First-principles data

## AlBa2O3F in P4/nmm
r2SCAN meta-GGA results
Bader volume averaged over Ba sites: 22.4 Å3
Bader volume averaged over Al sites: 3.7 Å3
Bader volume averaged over O sites: 13.9 Å3
Bader volume averaged over F sites: 15.6 Å3

## Cs3Rb5(SH)4I4 in P4
HSE06 hybrid DFT results
calculated direct band gap: 4.35 eV
calculated Eg^SOC: 4.18 eV

## ZnLaSi2 in I4_1/amd
r2SCAN meta-GGA results
interband imaginary permittivity ε″ at 0.5 eV: 74
interband imaginary permittivity ε″ at 0.75 eV: 51
interband imaginary permittivity ε″ at 1 eV: 43
interband imaginary permittivity ε″ at 1.25 eV: 41
interband imaginary permittivity ε″ at 1.5 eV: 37
interband imaginary permittivity ε″ at 2 eV: 22

## CdMgSi2P4 in I-4
r2SCAN meta-GGA results
elastic stiffness C11: 127 GPa
elastic stiffness C12: 57.0 GPa
elastic stiffness C13: 66.2 GPa
elastic stiffness C33: 100 GPa
elastic stiffness C44: 56.4 GPa
elastic stiffness C66: 49.3 GPa

## In5Ba2P5 in Pnma, Se-for-P substitution, Wyckoff 4c, x = 0.38, y = 0.25, z = 0.51
DD-RSH-CAM results
ε(+/0) − Ev: 0.81 eV
Ec − ε(+/0): 0.02 eV

## InCd3 in Pm-3m
r2SCAN meta-GGA results
number of electrons in occupied 4d states per Cd atom: 10
barycentre of the filled part of the Cd 4d band referenced to the Fermi energy: -9.41 eV
number of electrons in occupied 5s states per In atom: 1.7
barycentre of the filled part of the In 5s band referenced to the Fermi energy: -5.36 eV
number of electrons in occupied 5p states per In atom: 3.0
barycentre of the filled part of the In 5p band referenced to the Fermi energy: -3.12 eV

## copper(I) chromite in R-3m
r²SCAN+U results
maximum atomic magnetic moment μ_max: 2.44 μ_B
saturation magnetization: 0.00 T
energy change from FM to the most stable non-FM ordering: -7 meV per magnetic atom
experimental value: ordered moment 2.8 μB (for Cr, give or take 0.2, the largest moment of an elliptical helix, at 5 K, by neutron diffraction, on a single crystal)

## Fe3WSi2 in P4/mmm
vdW-DF2 results
calculated band gap: 0.0 eV

## CdMn3N in Pm-3m
r2SCAN meta-GGA results
remark: not the ground state; without LO-TO splitting
maximum zone-center phonon frequency (no LO-TO splitting): 575 cm^-1

## B2BrI5 in Pm, at a pressure of 8 GPa
HSE06+D3 results
softest optical mode frequency at q = 0 (negative if unstable): 54.02 cm^-1

## Al5AgNi4(110) surface in P4/mmm, 8.1-Å-thick slab
r2SCAN meta-GGA results
electronic DOS in a window of about ±0.2 eV centered on the Fermi energy: 0.451 states/eV per atom

## TaAgCs2Te4 in Fddd
perturbation theory (r²SCAN) results
electronic dielectric constant supplied to AMSET: 5.2

## Cu3CaLi4F12 in Im-3
r²SCAN+U results
energy above the ground-state hull: 9 meV atom⁻¹
ρ: 4.11 g/cc

## C20H20S2 in P-1
r²SCAN+rVV10 results
energy above the ground-state hull: 103 meV atom⁻¹
cohesive energy (E_coh): 4.98 eV/atom
ρ: 1.37 g/cc

## Ga3Se2S in P3m1
r²SCAN+D3(BJ) results
volume per atom: 23 Å³/atom

## GaB2P3 in P3m1
r2SCAN meta-GGA results
softest optical mode frequency at q = 0 (negative if unstable): 115.2 cm^-1

## Pt4Mo5 in I4/mmm
r2SCAN meta-GGA results
interband imaginary permittivity ε″ at 0.5 eV: 174
interband imaginary permittivity ε″ at 0.75 eV: 108
interband imaginary permittivity ε″ at 1 eV: 73
interband imaginary permittivity ε″ at 1.25 eV: 49
interband imaginary permittivity ε″ at 1.5 eV: 39
interband imaginary permittivity ε″ at 2 eV: 33

## zinc antimonate (100) deposited on tin dioxide (100)
r²SCAN+rVV10 with HSE06 band edges results
Ev(ZnSb2O6) - Ev(SnO2): -0.0862 eV
Ec(ZnSb2O6) - Ec(SnO2): -0.127 eV

## AuP in Imma, T/K = 600
r2SCAN meta-GGA results
median velocity of phonons carrying heat along the best-conducting direction: 1.8 km/s
median heat-carrier lifetime in the most thermally conductive direction: 18 ps

## AgLa3SiSe7 in P6_3
r2SCAN meta-GGA results
maximum phonon frequency: 450 cm^-1
maximum ωLO(Γ): 447 cm^-1
phonon band centre: 144 cm^-1
ΘD from the first moment of the phonon DOS: 277 K
max. phononic bandgap width: 168 cm^-1
energy of zero-point lattice vibrations: 26.9 meV atom⁻¹

## Hf3C2 in P-3m1
DFT (PBEsol) results
elastic modulus C33: 284.7 GPa
elastic modulus C44: 36.03 GPa
VRH Poisson's ratio: 0.312

## Sr2MgPt3Al4 in P-4m2
r2SCAN meta-GGA results
L*: 85
a* value: 0.00
b* (CIELAB color): 9
C*: 9

## AlGaV in I4/mmm
r2SCAN meta-GGA results
wavelength at the reflectance minimum: 690 nm
reflectance at the dip: 47 %

## CuAgF6 in R-3
r2SCAN meta-GGA results
effective mass of electrons: 2.60 m₀